First-principles data

At the r2SCAN+rVV10 level, the (110) surface of ThRh (space group Pm-3m) shows an electron work function of 3.04 eV.
According to BLYP, FePtNi₂ (110) (space group Imma, orthorhombic) (thickness t = 8.5 Å) has an electron work function of 4.71 eV.
At the DFT-r2SCAN level, ZrZn₂Al (110) (space group P4/mmm, tetragonal) shows an electron work function of 4.10 eV.
At the DFT-PBE level, VRuN (100) (space group I4̄m2, tetragonal) (thickness t = 10.1 Å) shows an electron work function of 4.20 eV.
According to DFT-PBEsol, NiCu₅ (110) (space group P4/mmm, tetragonal) (thickness t = 5.3 Å) has an electron work function of 4.84 eV.
According to r2SCAN+rVV10, ThCr2Si2-type BaRh₂As₂ (001) (space group I4/mmm, tetragonal) has an electron work function of 1.72 eV.
At the DFT-PBE level, a (001) slab of Rh (thickness of about 12 Å, with substitution of the outermost Rh by Pd) shows an electron work function of 4.96 eV.
According to DFT-r2SCAN, the (112) surface of ThCu2Si2 (space group I4/mmm) has an electron work function of 4.32 eV.
According to DFT-HSE06, β-MoSi₂ (0001) (space group P6₂22, hexagonal) (thickness t = 4.4 Å) has an electron work function of 4.12 eV. As measured, MoSi2 (I4/mmm) has a work function of 4.73 eV.
According to r2SCAN+rVV10, YReB₂ (011) (space group Pnma, orthorhombic) has an electron work function of 2.41 eV.
According to DFT-PBEsol, a Cu-on-Zn substitution in a sheet of MgMnZn₂Cl₈ (1-in-6 replacement) has an electron work function of 6.39 eV.
According to rVV10, the (100) surface of HfSi2 (space group Fddd) (6.3 Å film) has an electron work function of 4.02 eV. As measured, HfSi2 (Cmcm) has a work function of 4.51 eV (298 K).
At the DFT-PBE level, Sr₂PdPt (110) (space group Fm3̄m, cubic) shows an electron work function of 2.86 eV.
At the DFT-PBE level, the (0001) surface of Ta2MoCo9 (space group R-3m) (18.4 Å film) shows an electron work function of 4.70 eV.
According to r2SCAN+rVV10, the (110) surface of La4Sn (space group I4/m) has an electron work function of 3.01 eV.
At the DFT-PBEsol level, PdNi₃ (100) (space group Pmmn, orthorhombic) (thickness t = 8.3 Å) shows an electron work function of 5.21 eV.
According to DFT-PBEsol, ThPd₂Si₂ (114) (space group I4/mmm, tetragonal) has an electron work function of 3.84 eV.
According to revPBE, the (11-20) surface of TlBiTe2 (space group R-3m) (11.2 Å film) (remark: doubtful) has an electron work function of 4.09 eV.
At the DFT (LDA) level, the (0001) surface of C40 NbSi2 (space group P6422) (6.6 Å film) shows an electron work function of 4.31 eV. In the lab, NbSi2 (P6222) shows a work function of 4.2 eV.
According to r2SCAN+rVV10, TiAl3-type Pd₃In (100) has an electron work function of 4.74 eV.
At the DFT-r2SCAN level, a sheet of Ta2Te3Se (remark: doubtful) shows an electron work function of 4.58 eV.
At the DFT-r2SCAN level, Pt (110) (thickness t = 12.5 Å) shows an electron work function of 5.38 eV. In the lab, it shows a work function of 5.4 eV ((110) face).
At the DFT-PBE level, the (100) surface of RuPdGe2 (space group P21) (14.5 Å film) shows an electron work function of 4.40 eV.
At the DFT-r2SCAN level, AgAl₃ (001) (space group P2/c, monoclinic) (thickness t = 12.1 Å) shows an electron work function of 4.07 eV.
According to DFT-r2SCAN, the (2-1-16) surface of Er3Pt2 (space group R-3) has an electron work function of 3.38 eV.
According to DFT-PBE, KNi₃Sn₅ (0001) (space group P6/mmm, hexagonal) (without spin polarization) has an electron work function of 1.92 eV.
At the DFT-r2SCAN level, AuCu3-type YSn₃ (221) (space group Pm3̄m, cubic) shows an electron work function of 3.85 eV.
According to DFT-r2SCAN, TiCu₂Al (110) (space group P4mm, tetragonal) (thickness t = 10.3 Å) has an electron work function of 4.28 eV.
At the DFT-r2SCAN level, NaSn₂P₂ (011̄5) (space group R3̄m, rhombohedral) shows an electron work function of 4.55 eV.
According to vdW-DF-cx, an atomically thin sheet of WMoTe₄ (space group Pm, monoclinic) (2 monolayers) has an electron work function of 4.45 eV.
At the r2SCAN+rVV10 level, beta-ZrNiH (010) (space group Cmcm, orthorhombic) (without spin polarization) shows an electron work function of 3.73 eV.
At the DFT-PBEsol level, an atomically thin sheet of 1T-TiSSe (1 monolayer) shows an electron work function of 5.50 eV.